First-principles data

Experiment gives LuO4P (I41/amd) a shear modulus of 73.3 GPa (Hill average of elastic constants measured by Brillouin scattering), a Young's modulus of 192.1 GPa (Hill average of elastic constants measured by Brillouin scattering), a Poisson's ratio of 0.31 (Hill average of elastic constants measured by Brillouin scattering), a C11 of 320 GPa (Brillouin scattering), a C12 of 36 GPa (Brillouin scattering) and a C13 of 115 GPa (Brillouin scattering). We ran HSEsol on xenotime-type LuO₄P and found that its isotropic shear modulus is 76.3 GPa, its isotropic Young's modulus is 199 GPa, its isotropic Poisson's ratio is 0.301, its elastic constant C11 is 312 GPa, its elastic constant C12 is 34.5 GPa and its elastic constant C13 is 109 GPa.
When V3Ga (Cmcm) is calculated with r2SCAN, the permittivity at 633 nm (ε1) is 4.0 and the permittivity at 633 nm (ε2) is 28.
When HfRh₂Sc (P4/mmm, No. 123) is calculated with r2SCAN (remark: metallic, and in good metals electrons carry most of the heat), the bulk over shear modulus is 7.29, the longitudinal sound speed is 4.26 km/s, the transverse sound speed is 1.45 km/s, the mean sound speed is 1.65 km/s, the Debye temperature is 191 K and the minimum lattice thermal conductivity is 0.60 W/(m K).
When Ni(IO₃)₂·2H₂O (Pbca, No. 61) is calculated with r2SCAN+rVV10, the field gradient Vzz (Ni) is -1.20 ×10²¹ V/m², the field gradient's asymmetry (Ni) is 0.47, the quadrupole coupling size (Ni) is 4.71 MHz, the highest NQR line (Ni) is 2.44 MHz, the field gradient Vzz (I) is -52.7 ×10²¹ V/m² and the field gradient's asymmetry (I) is 0.05.
When BeHg₃Te₄ (P-43m, No. 215) is calculated with r2SCAN+rVV10, the highest mode slope is 16.0 cm-1/GPa, the highest mode Gruneisen parameter is 1.89, the least Gruneisen parameter of modes from 50 cm-1 is 1.5 and the bulk modulus is 47 GPa.
We ran LAK on inverse spinel In₂MgS₄ (Imma, No. 74) and found that its lattice constant a is 7.714 Å, its lattice constant b is 7.629 Å and its lattice constant c is 10.811 Å.
When NbMo3 (Fm-3m) is calculated with r2SCAN, the elastic constant (C11) is 452 GPa, the elastic constant (C12) is 148 GPa and the elastic constant (C44) is 83.8 GPa.
When MnRh₆Zn₅ (Cmmm, No. 65) is calculated with r2SCAN, the volume is 13.3 Å³/atom.
We ran r2SCAN+U, with HSE06's ε∞ on Ca₃FeO₈Si₂ (Pmc2₁, No. 26) and found that its highest vibration at Γ, with the longitudinal shift is 1018 cm⁻¹ and its polar coupling factor 1/ε∞ − 1/ε0 is 0.228.
We ran HSE06 on a random solid solution of Y₂O₂.₈₁₂Se₀.₁₈₈ (Ia-3, No. 206) and found that its calculated band gap with spin-orbit coupling is 4.17 eV.
We ran rVV10 on NPSc₂ (P4/mmm, No. 123) (at 4.5 GPa) (remark: without LO-TO splitting) and found that its top optical phonon is 456 cm-1.
When Fe₆MgP₄ (P-6m2, No. 187) is calculated with r2SCAN, the colour CIELAB (L*) is 75, the colour CIELAB (a*) is 0.00, the colour CIELAB (b*) is 2 and the colour CIELAB (C*) is 2.
When C₁₃H₁₁Br₂N₂Sb (Cm, No. 8) is calculated with r2SCAN (remark: doubtful), the hole mass (harmonic mean over directions) is 4.920 m_e.
We ran r2SCAN+rVV10 on PbS₄ThTl₂ (P2/m, No. 10) and found that its electrons per atom (filled shells, Tl 6s) is 1.9, its band centre from the valence band top (filled shells, Tl 6s) is -4.58 eV, its electrons per atom (filled shells, Tl 6p) is 0.9, its electrons per atom (filled shells, Pb 6s) is 1.9, its band centre from the valence band top (filled shells, Pb 6s) is -6.84 eV and its electrons per atom (filled shells, Pb 6p) is 1.5.
As measured, Sr3NiRhO6 (R-3c) has a Debye temperature of 290 K (polycrystal, calorimetric, relaxation calorimetry). We ran r2SCAN+U on Sr3NiRhO6 (R-3c) and found that its bulk over shear modulus is 2.06, its longitudinal sound speed is 5.80 km/s, its transverse sound speed is 3.14 km/s, its mean sound speed is 3.51 km/s, its Debye temperature is 440 K and its minimum lattice thermal conductivity is 1.2 W/(m K).
We ran PBEsol on CdPb₂S₃ (Amm2, No. 38) and found that its hole mass (harmonic mean over directions) is 0.209 m_e.